Computed values

La5Ag2Al [I4/mcm] by r²SCAN → nearest neighbours (Ag–Ag) 3.05 Å, nearest neighbours (La–Ag) 3.22 Å, nearest neighbours (La–Al) 3.36 Å
PtGeSe [Pca2₁] by Boltzmann equation in the hybrid HSE06 → share of the lattice thermal conductivity that is tunnelling between modes at 300 K by the Boltzmann equation in HSE06 0.38 %, ratio of the best direction's lattice thermal conductivity to the worst's at 300 K by the Boltzmann equation in HSE06 1.32, lattice thermal conductivity in its worst direction at 300 K by the Boltzmann equation in HSE06 15.39 W/(m K), mean width of the phonons, as a share of their frequency, at 300 K by the Boltzmann equation in HSE06 0.28 %, mean lattice thermal conductivity in HSE06 at 300 K 18.1 W/(m K)
La₃YAs₄ [Cmmm] by GGA-PBEsol → lowest optical phonon at the zone centre (negative if imaginary) 79.10 cm⁻¹
Ba2Pt4InSn3 [P-4m2] by r²SCAN → interband ε2 (0.5 eV) 71, interband ε2 (0.75 eV) 44, interband ε2 (1 eV) 35, interband ε2 (1.25 eV) 25, interband ε2 (1.5 eV) 20, interband ε2 (2 eV) 16
PbHCl₃ [P-1] by r2SCAN+rVV10 → volume 25.9 Å³/atom
SrCa₂N₂ [P-3m1] by r²SCAN → energy above hull 37 meV/atom, cohesive energy 3.93 eV/atom, density 3.52 g/cm³
MnPt₉Al₂ [P4/mmm] by r²SCAN → volume 14.8 Å³/atom
SrNiP₂ [Cmcm] by r²SCAN → states at the Fermi level per eV per atom of its element (Sr 4d) 0.12, states at the Fermi level per eV per atom of its element (Ni 3d) 0.49, states at the Fermi level per eV per atom of its element (P 3p) 0.28
Ti₂Co₃Ni₂Al₃ [P4mm] by GGA-PBEsol (remark: doubtful: the run may have ended in a false, metastable or unconverged electronic or spin state) → lattice constant a 2.835 Å, lattice constant c 14.91 Å, longest distance from Ni to its first shell of neighbours 2.886 Å
KNa2AlO3 [Pnma] by r²SCAN → energy above hull 0.0 meV/atom, cohesive energy 4.40 eV/atom, density 2.75 g/cm³
double perovskite LiSm₂OsO₆ by r²SCAN → volume 11.8 Å³/atom
PtAu₈ [I4/mmm] by r²SCAN (remark: metallic, and in good metals electrons carry most of the heat) → bulk over shear modulus 6.27, longitudinal sound speed 3.26 km/s, transverse sound speed 1.18 km/s, mean sound speed 1.34 km/s, Debye temperature 155 K, minimum lattice thermal conductivity 0.47 W/(m K)
Sc₃AgIn₂ [P4/mmm] by r²SCAN → volume 21.6 Å³/atom
rock-salt ScSb [Fm-3m] by r2SCAN+rVV10 → bulk modulus 73 GPa; vs experiment: bulk modulus 58 GPa (powder, synchrotron X-ray diffraction under pressure)
K2HfTeSe2 [Cmcm] by r2SCAN+rVV10 → distance to the next valence band 0.40 eV
GdRu₂SiP [I4mm] by r²SCAN → nearest neighbours (Ru–P) 2.34 Å, nearest neighbours (Ru–Si) 2.37 Å, nearest neighbours (Gd–Ru) 3.13 Å
tetragonal PbO, N_O, Δμ at the growth limit of lowest defect ΔH_f by r2SCAN+rVV10 with HSE06 band edges (remark: further charges may be stable) → formation energy with Fermi level in mid gap 2.60 eV
ordered BeSe₀.₅S₀.₅ [I-42d], T = 600 K by r²SCAN → lattice thermal conductivity (a) 23 W/(m K), lattice thermal conductivity (b) 23 W/(m K), lattice thermal conductivity (c) 27 W/(m K)
CaO [P6₃mc] by GGA-PBEsol → lowest optical phonon at the zone centre (negative if imaginary) 73.27 cm⁻¹, mean electronic relative permittivity 3.334, long-wavelength refractive index (mean over directions) 1.826, birefringence (extraordinary less ordinary index) 0.014; vs experiment: CaO (Fm-3m): electronic permittivity 3.27, refractive index 1.837 (at 600 nm)
C₁₅H₈Cl₂Fe₂O₇ [P-1] by r2SCAN+rVV10 → nearest neighbours (H–C) 1.08 Å, nearest neighbours (C–O) 1.14 Å, nearest neighbours (C–C) 1.42 Å, nearest neighbours (C–Cl) 1.74 Å, nearest neighbours (Fe–C) 1.76 Å
Hf3RuGa3 [Cmcm] by r²SCAN → colour CIELAB (L*) 76, colour CIELAB (a*) 3, colour CIELAB (b*) 6, colour CIELAB (C*) 7
MgPtBi [F-43m] by r2SCAN+rVV10 → bulk modulus 96 GPa
Y₄BiSb₂Se [P2/m] by r2SCAN+rVV10 → states at the Fermi level per eV per atom of its element (Y 4d) 0.39, states at the Fermi level per eV per atom of its element (Bi 6s) 0.002, states at the Fermi level per eV per atom of its element (Bi 6p) 0.078, states at the Fermi level per eV per atom of its element (Sb 5s) 0.002, states at the Fermi level per eV per atom of its element (Sb 5p) 0.067, states at the Fermi level per eV per atom of its element (Se 4p) 0.046
C₁₃H₁₈Cl₂FeN₄O [P1] by r2SCAN+rVV10 shifted to the HSE06 gap → refractive index at 589 nm (at 53° from b) 1.60, refractive index at 589 nm (at 26° from c) 1.66, refractive index at 589 nm (at 43° from a) 1.76